According to DFT-r2SCAN, Mn2Ir (space group I4/mmm) has a mean surface energy of the equilibrium shape of 2.20 J/m², a share of the equilibrium shape on its main form of face of 39 %, a flatness of the equilibrium shape of 1.05, an elongation of the equilibrium shape of 1, a sphericity of the equilibrium shape of 0.93 and a formation energy of a 5 nm particle of -0.138 eV per atom.

At the r²SCAN+rVV10 level, amorphous As₄₈Te₅₂ (remark: a learned potential made the glass) shows a density of 5.34 g/cm³.

According to HSE06 + SOC, p-type carriers in barytocalcite Ba₀.₅Ca₀.₅CO₃ has a Seebeck coefficient at 900 K (doping 1e+18 per cm³) of 770 μV/K, a Seebeck coefficient at 900 K (doping 1e+19 per cm³) of 572 μV/K, a Seebeck coefficient at 900 K (doping 1e+20 per cm³) of 374 μV/K and a Seebeck coefficient at 900 K (doping 1e+21 per cm³) of 183 μV/K.

At the PET-OMAD-S (machine-learned potential) level, Ga₂Hf₅C₃ (space group R3̄m, rhombohedral) shows a lowest optical phonon at the zone centre (negative if imaginary) of 46.74 cm⁻¹.

At the r²SCAN+rVV10 level, Ta₂In₃O₆ (space group C2/m, monoclinic) shows a shear modulus of 30 GPa and a Young's modulus of 82 GPa.

At the DFT-r2SCAN level, SrAg6Sb2 (space group P4/mmm) shows an electrons per atom (filled shells, Ag 4d) of 9.9, a band centre from the Fermi level (filled shells, Ag 4d) of -4.80 eV, an electrons per atom (filled shells, Sb 5s) of 1.8, a band centre from the Fermi level (filled shells, Sb 5s) of -9.46 eV, an electrons per atom (filled shells, Sb 5p) of 4.2 and a band centre from the Fermi level (filled shells, Sb 5p) of -2.82 eV.

At the r²SCAN+rVV10 level, Nb3SBr7 (space group P3m1) shows an elastic constant (C11) of 107 GPa, an elastic constant (C12) of 29.9 GPa, an elastic constant (C13) of 9.9 GPa, an elastic constant (C33) of 36.7 GPa, an elastic constant (C44) of 9.1 GPa and an elastic constant (C14) of 2.2 GPa.

At the DFT-HSE06 level, a Si dopant on a Ga site adjacent to a B dopant on a Ga site (SiGa–BGa) in gallium arsenide shows a binding energy (positive if they attract) (Fermi level at the valence band's top) of -0.05 eV, a binding energy (positive if they attract) (Fermi level at mid-gap) of -0.05 eV, a binding energy (positive if they attract) (Fermi level at the conduction band's bottom) of -0.05 eV and a binding energy (positive if they attract) (between neutral defects) of -0.05 eV.

At the r²SCAN+U level, CrNaRb₂O₄ (space group P2₁, monoclinic) shows an effective density of valence states at 300 K of 8.3e+20 per cm³, a distance to the next valence band of its spin of 0.00 eV and a distance to the valence top of the other spin of 2.36 eV.

At the HSE06+D3(BJ) level, ZnVBr₄ (space group C2/m, monoclinic) (remark: not the ground state; without LO-TO splitting) shows a highest zone-center phonon of 254 cm-1.

In experiments on unstrained TaS2 (Fmm2), the volume is 35.06 Å³/atom (diffraction). According to rev-vdW-DF2, 3R-tantalum disulfide (space group R3m, rhombohedral) ((0001) plane strained biaxially by +1%) has a volume of 19.6 Å³/atom.

At the r²SCAN+rVV10 level, silver fluorosulfate (space group C2/m, monoclinic) shows an energy above hull of 20 meV/atom, a cohesive energy of 3.91 eV/atom and a density of 4.21 g/cm³.